Simulation summary

crystal & space group & system & method & remark & result & measured \\
\hline
monoclinic AgGaSi$_{2}$As$_{2}$P$_{2}$ & C2, no. 5 & temperature: 300, carriers: holes, doping: 19 & r2SCAN meta-GGA & - & p-type power factor anisotropy at 300 K (AMSET, best-axis peak over worst-axis value at the same doping) 4.1; maximum p-type thermoelectric figure of merit at 300 K (assumed κ$_{L}$) 0.60; deformation potential constant for holes 2.0 eV; high-frequency dielectric constant used as input to AMSET 12.5; static permittivity entered in the AMSET transport calculation 14.4; effective polar optical phonon energy 33 meV & - \\
orthorhombic CO$_{2}$ & Pbcn, no. 60 & 6 GPa & HSE06+D3 & - & cell volume per atom 11.3 Å³ per atom & CO2 (Pa-3) at ambient pressure: volume = 14.82 Å³/atom (150 K, diffraction) \\
amorphous Zr67Hf25Ta8 oxide & - & - & r²SCAN+rVV10 & a learned potential made the glass & harmonic lattice specific heat C$_{V}$ at 100 K 0.149 J g⁻¹ K⁻¹; harmonic lattice specific heat C$_{V}$ at 150 K 0.230 J g⁻¹ K⁻¹; harmonic lattice specific heat C$_{V}$ at 200 K 0.294 J g⁻¹ K⁻¹; harmonic lattice specific heat C$_{V}$ at 250 K 0.341 J g⁻¹ K⁻¹; harmonic lattice specific heat C$_{V}$ at 300 K 0.375 J g⁻¹ K⁻¹; harmonic lattice specific heat C$_{V}$ at 400 K 0.418 J g⁻¹ K⁻¹ & - \\
tetragonal CoZn$_{3}$ & I4/mmm, no. 139 & - & r2SCAN meta-GGA & - & Co 3d contribution to N(E$_{F}$) in states per eV per Co atom 0.32; Zn 3d contribution to N(E$_{F}$) in states per eV per Zn atom 0.003 & - \\
Bi5O2S5 & C2/m & - & r2SCAN meta-GGA & - & principal EFG component V$_{zz}$ at the O site 5.03 ×10²¹ V/m²; EFG asymmetry (O) 0.44; magnitude of the O quadrupole coupling constant 3.11 MHz; highest nuclear quadrupole resonance frequency of oxygen 0.902 MHz & - \\
triclinic BaSi$_{7}$P$_{10}$ & P1, no. 1 & - & full matrix elements in PBEsol, on HSE06's bands & not converged & mobility of holes computed using the full matrix elements 17 cm² V⁻¹ s⁻¹ & - \\
amorphous Fe$_{57}$P$_{20}$W$_{13}$Co$_{10}$ & - & - & r2SCAN meta-GGA & a learned potential made the glass & harmonic lattice specific heat C$_{V}$ at 500 K 0.355 J g⁻¹ K⁻¹; harmonic lattice specific heat C$_{V}$ at 600 K 0.359 J g⁻¹ K⁻¹ & - \\
ErLa2Rb3Se6 & C2/m & - & r²SCAN+rVV10 & - & electron effective mass m* 0.62 m_e & - \\
orthorhombic CaSO$_{4}$ & Cmcm, no. 63 & - & r2SCAN meta-GGA & - & theoretical density 2.73 g/cm3; formation energy ΔE$_{cp}$ relative to the most competing phases 40 meV atom⁻¹; cohesion energy 5.06 eV atom⁻¹ & density = 2.963 g/cm³ (anhydrite, single crystal, 298 K), cohesive energy = 2887.8 kJ/mol (298 K, standard enthalpy of atomisation) \\
orthorhombic Na$_{3}$BeAlSi$_{2}$O$_{8}$ & P2$_{1}$2$_{1}$2, no. 18 & T/K = 600 & r2SCAN meta-GGA & - & intragranular κ$_{lat}$ along the a axis (grain size 100 nm) 2.3 W/m-K; intragrain lattice thermal conductivity along b for a grain size of 100 nm 2.3 W/m-K; κ$_{L}$ ∥ c (within one 100 nm grain) 1.9 W/m-K & - \\
orthorhombic SbSBr & Pnma, no. 62 & - & r²SCAN+rVV10 & - & convex hull distance ΔE$_{hull}$ 0.0 meV atom⁻¹; cohesion energy 2.97 eV atom⁻¹; theoretical density 4.83 g/cm3; ΔE$_{f}$ with SOC -0.507 eV atom⁻¹ & density = 4.94 g/cm³ (298 K, X-ray) \\
Ba3Sn2 & P43212 & Sn vacancy & r²SCAN with HSE06 band edges & - & transition level ε(2+/+) measured from the VBM 0.68 eV; transition level ε(2+/+) measured down from the CBM 0.07 eV; transition level ε(+/0) measured from the VBM 0.73 eV; transition level ε(+/0) measured down from the CBM 0.02 eV & - \\
trigonal CaBiTeO$_{6}$ & P$\bar{3}$1c, no. 163 & - & HSE06 hybrid DFT & - & maximum absolute site-projected moment within Bi spheres 0.14 Bohr magnetons; maximum absolute site-projected moment within O spheres 0.13 Bohr magnetons & - \\
triclinic Cu$_{3}$O$_{4}$ & P$\bar{1}$, no. 2 & - & r2SCAN meta-GGA & - & incompressibility 78 GPa & - \\
Ir4PdB4 & P-1 & - & r2SCAN meta-GGA & - & 24 component of the elastic stiffness tensor in Voigt notation 0.0 GPa; 25 component of the elastic stiffness tensor in Voigt notation 25.1 GPa; 26 component of the elastic stiffness tensor in Voigt notation 1.9 GPa; 34 component of the elastic stiffness tensor in Voigt notation 28.1 GPa; 35 component of the elastic stiffness tensor in Voigt notation 29.1 GPa; 36 component of the elastic stiffness tensor in Voigt notation -1.4 GPa & - \\
CuMgScS3 & P21/m & - & r2SCAN meta-GGA & - & theoretical direct gap E$_{g}$^dir 0.72 eV & - \\